{"formula": "MnCo3Ni", "sg": "Cm, #8", "xc": "MACE-MPA-0 (machine-learned potential)", "cell volume per atom [Å³ per atom]": 11.3}
{"formula": "2H-niobium(IV) selenide", "xc": "rVV10", "remark": "doubtful: a label or description may not fit the structure that was computed", "cell volume per atom [Å³ per atom]": 23.0, "experimental value": "volume 21.44 Å³/atom (diffraction)"}
{"formula": "rock-salt CaS", "sg": "Fm-3m", "xc": "r²SCAN0", "cell volume per atom [Å³ per atom]": 23.1, "experimental value": "volume 23.03 Å³/atom (diffraction)"}
{"formula": "Al3PAs2", "sg": "Imm2, #44", "xc": "DFT-PBEsol", "cell volume per atom [Å³ per atom]": 22.1}
{"formula": "RuAu2Zn5", "sg": "I4/mmm, #139", "xc": "DFT-r2SCAN", "cell volume per atom [Å³ per atom]": 14.6}
{"formula": "RbNa2MnS4", "sg": "I-42m, #121", "xc": "r²SCAN+rVV10", "cell volume per atom [Å³ per atom]": 25.6}
{"formula": "Mg3Si4O10(O2)", "sg": "Cc", "xc": "r²SCAN+rVV10", "cell volume per atom [Å³ per atom]": 12.0}
{"formula": "Ca3NbO6", "sg": "P21, #4", "xc": "DFT-r2SCAN", "cell volume per atom [Å³ per atom]": 13.3}
{"formula": "Mg2AuIn", "sg": "P4/mmm, #123", "xc": "DFT-r2SCAN", "cell volume per atom [Å³ per atom]": 20.1}
{"formula": "Bi2Ge3Se6", "sg": "R-3m, #166", "xc": "r²SCAN+D4", "cell volume per atom [Å³ per atom]": 25.6}
{"formula": "LiCuV4O12", "sg": "C2, #5", "xc": "DFT-r2SCAN", "cell volume per atom [Å³ per atom]": 12.9}
{"formula": "Hf2TiGeC4", "sg": "P3m1, #156", "xc": "optB88-vdW", "cell volume per atom [Å³ per atom]": 14.3}